DFT results

When ScInTe₂ (R-3m) is calculated with r2SCAN meta-GGA, the elastic stiffness c13 is 21.18 GPa, the elastic stiffness c33 is 55.64 GPa, the elastic stiffness c44 is 28.83 GPa, the ν_VRH is 0.226, the longitudinal acoustic velocity (polycrystalline average) is 3.402 km s⁻¹ and the isotropic aggregate VS is 2.023 km s⁻¹.
We ran GGA-PBEsol on MgZr₂Al (P4/mmm) and found that its elastic stiffness c13 is 51.03 GPa, its elastic stiffness c33 is 134.1 GPa, its elastic stiffness c44 is 64.64 GPa, its ν_VRH is 0.277, its longitudinal acoustic velocity (polycrystalline average) is 5.413 km s⁻¹ and its isotropic aggregate VS is 3.006 km s⁻¹.
We ran rVV10 on Mn₂Rh₃Ge (P-3m1) and found that its elastic stiffness c13 is 113.7 GPa, its elastic stiffness c33 is 320.6 GPa, its elastic stiffness c44 is 73.53 GPa, its highest spin magnetic moment among all atomic sites is 3.679 μ_B, its magneto-crystalline anisotropy energy per atom (positive values indicate an easy axis) is 0.025 meV per atom and its magnetocrystalline anisotropy constant K (K > 0 for an easy axis) is 0.283 MJ/m³.
When MgZn3S3Te (P3m1) is calculated with GGA-PBEsol, the elastic stiffness c13 is 39.37 GPa, the elastic stiffness c33 is 114.2 GPa, the elastic stiffness c44 is 20.56 GPa, the ν_VRH is 0.323, the longitudinal acoustic velocity (polycrystalline average) is 4.817 km s⁻¹ and the isotropic aggregate VS is 2.465 km s⁻¹.
When CdHgTe₂ (P4/mmm) is calculated with r2SCAN meta-GGA, the elastic stiffness c13 is 33.67 GPa, the elastic stiffness c33 is 96.27 GPa, the elastic stiffness c44 is 17.80 GPa, the ν_VRH is 0.320, the longitudinal acoustic velocity (polycrystalline average) is 3.152 km s⁻¹ and the isotropic aggregate VS is 1.623 km s⁻¹.
We ran GGA-PBEsol on VNi₂Ag (P4/mmm) and found that its elastic stiffness c13 is 157.2 GPa, its elastic stiffness c33 is 235.3 GPa, its elastic stiffness c44 is 88.67 GPa, its ν_VRH is 0.352, its longitudinal acoustic velocity (polycrystalline average) is 5.369 km s⁻¹ and its isotropic aggregate VS is 2.567 km s⁻¹.
We ran r2SCAN meta-GGA on Ti (P6/mmm) and found that its elastic stiffness c13 is 52.41 GPa, its elastic stiffness c33 is 270.6 GPa, its elastic stiffness c44 is 64.55 GPa, its ν_VRH is 0.251, its longitudinal acoustic velocity (polycrystalline average) is 6.753 km s⁻¹ and its isotropic aggregate VS is 3.894 km s⁻¹. When it is measured, the C13 is 60.8 GPa (300 K, measured polycrystal stiffness), the C33 is 228.4 GPa (300 K, measured polycrystal stiffness) and the C44 is 70.5 GPa (300 K, measured polycrystal stiffness). When Ti (P63/mmc) is measured, the transverse speed of sound is 3.12 km/s (commercially pure). When Ti (phase not stated) is measured, the longitudinal speed of sound is 6070 m/s (polycrystal, 293 K, isotropic, unbounded solid). When Ti (α (hcp), P63/mmc) is measured, the Poisson's ratio is 0.33 (293 K).
When dhcp Pd is calculated with GGA-PBEsol, the elastic stiffness c13 is 151.7 GPa, the elastic stiffness c33 is 306.2 GPa, the elastic stiffness c44 is 41.57 GPa, the ν_VRH is 0.390, the longitudinal acoustic velocity (polycrystalline average) is 4.730 km s⁻¹ and the isotropic aggregate VS is 2.008 km s⁻¹. When Pd (Fm-3m) is measured, the Poisson's ratio is 0.393 (polycrystal, 291 K, cast) and the longitudinal speed of sound is 4.599 km/s (298 K, quasi-isotropic). When Pd (fcc, Fm-3m) is measured, the transverse speed of sound is 1900 m/s.
We ran DFT-LDA on BiGaO₂S (P4mm) and found that its elastic stiffness c13 is 66.71 GPa, its elastic stiffness c33 is 135.9 GPa, its elastic stiffness c44 is 32.26 GPa, its ν_VRH is 0.317, its longitudinal acoustic velocity (polycrystalline average) is 4.903 km s⁻¹ and its isotropic aggregate VS is 2.539 km s⁻¹.
When LiCdBN₂ (I-4m2) is calculated with HSEsol, the elastic stiffness c13 is 75.95 GPa, the elastic stiffness c33 is 165.2 GPa, the elastic stiffness c44 is 11.14 GPa, the ν_VRH is 0.389, the longitudinal acoustic velocity (polycrystalline average) is 5.662 km s⁻¹ and the isotropic aggregate VS is 2.418 km s⁻¹.
When TlMgRhI6 (P312) is calculated with GGA-PBEsol, the elastic stiffness c13 is 12.38 GPa, the elastic stiffness c33 is 17.21 GPa, the elastic stiffness c44 is 8.68 GPa, the ν_VRH is 0.315, the longitudinal acoustic velocity (polycrystalline average) is 2.234 km s⁻¹ and the isotropic aggregate VS is 1.162 km s⁻¹.
We ran WC on Ca₄AsS₂Cl (I4/mmm) and found that its elastic stiffness c13 is 18.61 GPa, its elastic stiffness c33 is 102.1 GPa, its elastic stiffness c44 is 26.83 GPa, its ν_VRH is 0.224, its longitudinal acoustic velocity (polycrystalline average) is 5.778 km s⁻¹ and its isotropic aggregate VS is 3.448 km s⁻¹.
When TaCuGa₂ (P4/mmm) is calculated with GGA-PBEsol, the elastic stiffness c13 is 114.8 GPa, the elastic stiffness c33 is 265.0 GPa, the elastic stiffness c44 is 87.07 GPa, the ν_VRH is 0.284, the longitudinal acoustic velocity (polycrystalline average) is 4.972 km s⁻¹ and the isotropic aggregate VS is 2.732 km s⁻¹.
We ran GGA-PBEsol on Rh₂ZnGa (P4/mmm) and found that its elastic stiffness c13 is 158.1 GPa, its elastic stiffness c33 is 303.6 GPa, its elastic stiffness c44 is 111.5 GPa, its ν_VRH is 0.302, its longitudinal acoustic velocity (polycrystalline average) is 5.605 km s⁻¹ and its isotropic aggregate VS is 2.986 km s⁻¹.
We ran GGA-PBEsol on Be₂ZnHgSe₄ (I-4) and found that its elastic stiffness c13 is 52.43 GPa, its elastic stiffness c33 is 91.18 GPa, its elastic stiffness c44 is 42.69 GPa, its ν_VRH is 0.289, its longitudinal acoustic velocity (polycrystalline average) is 4.309 km s⁻¹ and its isotropic aggregate VS is 2.347 km s⁻¹.
We ran r2SCAN meta-GGA on MnCoGe (P-62m) (remark: doubtful: it relaxed to a cell whose proportions differ from the given one's by over 8%) and found that its elastic stiffness c13 is 120.3 GPa, its elastic stiffness c33 is 151.7 GPa, its elastic stiffness c44 is 80.12 GPa, its highest spin magnetic moment among all atomic sites is 3.647 μ_B, its ν_VRH is 0.319 and its longitudinal acoustic velocity (polycrystalline average) is 5.250 km s⁻¹. Experiment gives MnCoGe (hexagonal Ni2In-type, P63/mmc) an ordered moment of 2.4 μB (for Mn, NMR).
We ran HSE06 hybrid DFT on Sc₂Se₃ (R-3c) and found that its elastic stiffness c13 is 52.88 GPa, its elastic stiffness c33 is 114.8 GPa, its elastic stiffness c44 is 39.51 GPa, its ν_VRH is 0.303, its longitudinal acoustic velocity (polycrystalline average) is 5.075 km s⁻¹ and its isotropic aggregate VS is 2.699 km s⁻¹.
When Rb₂KCu₃Bi₂ (R-3m) is calculated with GGA-PBEsol, the elastic stiffness c13 is 11.17 GPa, the elastic stiffness c33 is 37.80 GPa, the elastic stiffness c44 is 9.59 GPa, the median optical excitation energy is 2.624 eV, the ν_VRH is 0.331 and the longitudinal acoustic velocity (polycrystalline average) is 2.255 km s⁻¹.
When Ca₂MgO₃ (P-3m1) is calculated with GGA-PBEsol, the elastic stiffness c13 is 66.63 GPa, the elastic stiffness c33 is 252.1 GPa, the elastic stiffness c44 is 85.61 GPa, the ν_VRH is 0.234, the longitudinal acoustic velocity (polycrystalline average) is 8.181 km s⁻¹ and the isotropic aggregate VS is 4.818 km s⁻¹.
We ran r2SCAN meta-GGA on Ti₄WMn₅ (P4/mmm) (remark: doubtful) and found that its elastic stiffness c13 is 72.02 GPa, its elastic stiffness c33 is 285.1 GPa, its elastic stiffness c44 is 68.94 GPa, its highest spin magnetic moment among all atomic sites is 2.211 μ_B, its ν_VRH is 0.264 and its longitudinal acoustic velocity (polycrystalline average) is 5.782 km s⁻¹.
When Hf₂GaC (R-3m) is calculated with GGA-PBEsol, the elastic stiffness c13 is 76.54 GPa, the elastic stiffness c33 is 251.0 GPa, the elastic stiffness c44 is 94.73 GPa, the ν_VRH is 0.222, the longitudinal acoustic velocity (polycrystalline average) is 4.938 km s⁻¹ and the isotropic aggregate VS is 2.952 km s⁻¹.
When MnMoRh2 (P4/mmm) is calculated with GGA-PBEsol (remark: not the ground state), the elastic stiffness c13 is 180.2 GPa, the elastic stiffness c33 is 374.6 GPa, the elastic stiffness c44 is 151.6 GPa, the highest spin magnetic moment among all atomic sites is 3.152 μ_B, the ν_VRH is 0.265 and the longitudinal acoustic velocity (polycrystalline average) is 5.820 km s⁻¹.
We ran GGA-PBEsol on BeHgZn₂Te₄ (I-4) and found that its elastic stiffness c13 is 39.98 GPa, its elastic stiffness c33 is 70.78 GPa, its elastic stiffness c44 is 31.44 GPa, its ν_VRH is 0.296, its longitudinal acoustic velocity (polycrystalline average) is 3.587 km s⁻¹ and its isotropic aggregate VS is 1.930 km s⁻¹.
When ZrPd2In (P4/mmm) is calculated with GGA-PBEsol, the elastic stiffness c13 is 100.6 GPa, the elastic stiffness c33 is 167.3 GPa, the elastic stiffness c44 is 32.20 GPa, the ν_VRH is 0.379, the longitudinal acoustic velocity (polycrystalline average) is 4.214 km s⁻¹ and the isotropic aggregate VS is 1.860 km s⁻¹.